Simulation summary

Calculations on K2Sc2Sb2O in I4/mmm, no. 139 with r²SCAN+rVV10 yield an atomic volume of 25.7 Å³ per atom. With DFT-r2SCAN, we obtain for RbTl(BF4)2 in R-3m, no. 166 an atomic volume of 15.6 Å³ per atom. With DFT (LDA), we obtain for AgIn in P63/mmc an atomic volume of 21.3 Å³ per atom. Calculations on A15 Nb3Rh (-1% (111) biaxial strain) with MS1 yield an atomic volume of 16.7 Å³ per atom. Experimentally, unstrained Nb3Rh (Pm-3n) has a volume of 16.73 Å³/atom (diffraction).